DFT (r2SCAN) gives AgMn3Cr8S16 [R3m] a volume scaling exponent of the magnetic moment of 0.34 and an incompressibility K of 90.2 GPa. r2SCAN+rVV10 gives La6GeSb2Te3 [C2/m] a ΔH_f of -1.66 eV atom⁻¹. hybrid DFT (HSE06) gives a V_{Ag} center in AgScP₂Se₆ [P3̄1c, No. 163] (remark: From another starting structure this defect rearranged the whole cell, so a lower form exists, its energies are upper limits, and its levels may be wrong) a (0/1-) level relative to the valence band maximum of 0.13 eV and a (0/1-) level's depth below the conduction band minimum of 2.26 eV. DFT (PBEsol) predicts that ScZnGa₅ [P4/mmm, No. 123] has a lowest Γ-point phonon frequency excluding acoustic modes (imaginary reported as negative) of 54.62 cm-1, an e-ph resistivity at 300 K (I ∥ ab) of 21.10 μΩ·cm, a phonon-limited resistivity along the c axis at 300 K of 23.29 μΩ·cm, a λ_e-ph of 0.727 and an electron mean free path at 300 K of 5.776 nm. r2SCAN+rVV10 gives Ga₂O₃-In₂O₃-HfO₂ glass (molar ratio 31:24:45) (remark: a learned potential made the glass; this method failed its lab check; its conductivities tend to be low) an AF thermal conductivity at 600 K of 0.904 W/m-K. DFT (r2SCAN) predicts that SrPdAs [P6̄m2, No. 187] has a ΔH_f of -1.08 eV atom⁻¹. DFT (r2SCAN) predicts that the (010) surface of AgAlO₂ [Pna2₁, No. 33] (O termination above AgAl) has a change in distance of the outermost O atoms from the slab midplane on relaxation of -0.01 Å. r2SCANh predicts that Ba₁₄PbBi₆In₆UO₄₂ [R3̄, No. 148] has a theoretical density of 7.72 g cm⁻³. r2SCAN+U predicts that CaVSi2O7 [C2] has a magnetization M of 0.09 μB per atom. DFT (r2SCAN) gives Fe₂Pd₃Zn [Cmmm, No. 65] a mean atomic volume of 13.9 Å³ per atom. DFT (r2SCAN) gives Au₅Al [Cmmm, No. 65] an absorptive part of the interband relative permittivity at 0.5 eV of 64, an absorptive part of the interband relative permittivity at 0.75 eV of 56, an absorptive part of the interband relative permittivity at 1 eV of 32, an absorptive part of the interband relative permittivity at 1.25 eV of 13, an absorptive part of the interband relative permittivity at 1.5 eV of 7.7 and an absorptive part of the interband relative permittivity at 2 eV of 8.2. hybrid DFT (HSE06) gives an Acᵢ center in AcCl₃ [P6₃/m, No. 176] (remark: further charges may be stable) a (3+/1+) level relative to the valence band maximum of 5.16 eV, a (3+/1+) level's depth below the conduction band minimum of 1.21 eV, a (1+/0) level relative to the valence band maximum of 5.93 eV, a (1+/0) level's depth below the conduction band minimum of 0.44 eV, a (0/1-) level relative to the valence band maximum of 6.27 eV and a (0/1-) level's depth below the conduction band minimum of 0.10 eV. DFT (r2SCAN) predicts that MgZrIn₆ [P4/mmm, No. 123] has an orbital-resolved DOS at E_F for Zr 4d (eV⁻¹ per Zr atom) of 1.04, an orbital-resolved DOS at E_F for In 5s (eV⁻¹ per In atom) of 0.11 and an orbital-resolved DOS at E_F for In 5p (eV⁻¹ per In atom) of 0.23. an estimate of Ce³⁺'s light (PBEsol ΔSCF and a learned potential's force constants) predicts that KGdI₄ [P1̄, No. 2] has a predicted Stokes shift ΔS of the Ce³⁺ activator of 0.14 eV and an estimated bandwidth of each component of the Ce³⁺ emission doublet at 300 K of 144 meV. DD-RSH-CAM gives Si on V's site in TaVO5 [P21/c] (site 4e at 0.15 0.74 0.56) (remark: further charges may be stable) a (0/1-) level relative to the valence band maximum of 1.96 eV and a (0/1-) level's depth below the conduction band minimum of 3.17 eV. DFT (r2SCAN) gives the (10-11) surface of Co3Ru [P-6m2] (ending in Co over Co and Ru) a work function of 4.81 eV. Tersoff (force field) gives GeSi₂ [P3̄m1, No. 164] (-1.5% biaxial strain in the (0001) plane) an energy relative to the unstrained structure of 6.171 meV atom⁻¹ and a mean biaxial stress (tension positive) of -3.220 GPa. r2SCAN with HSE06 band edges gives P on Ga's site in chalcopyrite Ga2AsP [I-42d] a (2+/1+) level relative to the valence band maximum of 0.74 eV, a (2+/1+) level's depth below the conduction band minimum of 1.32 eV, a (1+/0) level relative to the valence band maximum of 0.98 eV, a (1+/0) level's depth below the conduction band minimum of 1.07 eV, a (0/1-) level relative to the valence band maximum of 1.62 eV and a (0/1-) level's depth below the conduction band minimum of 0.43 eV. DFT (r2SCAN) predicts that LuS₂ [C2/m, No. 12] has a theoretical density of 6.125 g cm⁻³, a mean nearest-neighbor separation of 2.473 Å, an a of 8.732 Å, a unit cell dimension b of 4.144 Å, a lattice parameter c of 7.196 Å and an interaxial angle β in the conventional cell of 95.38 degrees. r2SCAN+U gives Sr3LaMn4O12 [Pmm2] a nearest-neighbour Mn–O distance of 1.88 Å, a nearest-neighbour La–O distance of 2.56 Å and a nearest-neighbour Sr–O distance of 2.60 Å. PET-OMat-S (machine-learned potential) gives ScTi₂InN [P4/mmm, No. 123] (remark: without LO-TO splitting) a maximum zone-center phonon frequency (no LO-TO splitting) of 546 cm-1. DFT (LDA) gives Ag₂LiRhH₆ [Fm3̄m, No. 225] a maximum phonon frequency at Γ (simulation cell) of 2120 cm-1, a Voigt-Reuss-Hill Poisson ratio ν_VRH of 0.435, a longitudinal sound velocity v_l (polycrystalline) of 3.949 km/s, a polycrystalline transverse sound velocity of 1.342 km/s and an elastic Debye temperature θ_D of 226.4 K. DFT (r2SCAN) predicts that LaSeF [P6₃/mmc, No. 194] has a vibrational Helmholtz energy A_vib at 50 K of 31 meV atom⁻¹, a vibrational Helmholtz energy A_vib at 100 K of 27 meV atom⁻¹, a vibrational Helmholtz energy A_vib at 200 K of 8 meV atom⁻¹, a vibrational Helmholtz energy A_vib at 298 K of -23 meV atom⁻¹, a vibrational Helmholtz energy A_vib at 600 K of -158 meV atom⁻¹ and a vibrational Helmholtz energy A_vib at 1000 K of -397 meV atom⁻¹. Boltzmann equation in r2SCAN+rVV10 gives ordered CdTe₀.₂₅Se₀.₇₅ [P4̄3m, No. 215] (temperature: 300) a direction-averaged lattice thermal conductivity κ_L at 300 K from dispersion-corrected r2SCAN of 3.8 W/m-K, a r2SCAN BTE phonon thermal conductivity κ_ph in the direction of poorest heat conduction at 300 K of 3.85 W/m-K, a ratio of κ_L in the most conductive direction to that in the least conductive at 300 K (Boltzmann transport, r²SCAN) of 1.00, an average frequency-normalised phonon linewidth at 300 K (Boltzmann transport, r2SCAN) of 2.86 % and a coherence fraction κ_C/(κ_P + κ_C) at 300 K from r2SCAN BTE calculations of 3.46 %.